Q: What does r2SCAN+rVV10 give for ordered Ba0.5Sr0.5ZnBi2 (space group I4mm, no. 107)?
A: The average volume per atom is 30.4 Å³/atom.

Task: estimate the r2SCAN result for Bi2GeO5 (space group Cmc2_1, no. 36).
Answer: average volume per atom 14.7 Å³/atom
Experiment gives it a volume of 14.46 Å³/atom (diffraction).

Task: estimate the r2SCAN result for PbC4NH5S2 (space group P-1, no. 2).
Answer: average volume per atom 13.2 Å³/atom
Measurements on PbC4NH5S2 (P-1) find a volume of 12.70 Å³/atom (diffraction).

Q: What does r2SCAN give for IrCo3Ni (space group Imm2)?
A: The average volume per atom is 11.6 Å³/atom.

Task: estimate the r2SCAN+rVV10 result for Sr19In8N7 (space group Fm-3m).
Answer: average volume per atom 27.7 Å³/atom

Task: estimate the r2SCAN result for LiMgAlP2 (space group P-4m2).
Answer: average volume per atom 18.8 Å³/atom

Q: What does r2SCAN give for Sc3NiRu2 (space group Cmmm, no. 65)?
A: The average volume per atom is 16.0 Å³/atom.

Q: What does MACE-MPA-0 (machine-learned potential) give for Sc4FeRu3 (space group Im-3m, no. 229)?
A: The average volume per atom is 16.4 Å³/atom.

Q: What does r2SCAN give for SrMg2Ag3 (space group P6/mmm, no. 191)?
A: The average volume per atom is 22.8 Å³/atom.

Task: estimate the HSE06 result for WRu6Ti5 (space group Cmmm).
Answer: average volume per atom 14.3 Å³/atom

Q: What does r2SCAN give for La6Ru3Te (space group P2_1/m, no. 11)?
A: The average volume per atom is 30.0 Å³/atom.

Q: What does r2SCAN give for W2Fe3Si (space group P63/mmc)?
A: The average volume per atom is 12.6 Å³/atom.

Task: estimate the r2SCAN result for ordered CsNi2Se1.5S0.5 (space group Amm2, no. 38).
Answer: average volume per atom 22.3 Å³/atom

Q: What does r2SCAN give for Sc5Al4 (space group C2/m, no. 12)?
A: The average volume per atom is 21.6 Å³/atom.

Task: estimate the PET-OMat-S (machine-learned potential) result for BeCdSe2 (space group Pmc2_1, no. 26).
Answer: average volume per atom 22.9 Å³/atom

Q: What does r2SCAN+rVV10 give for Zr3O5Se (space group Pmmn)?
A: The average volume per atom is 13.0 Å³/atom.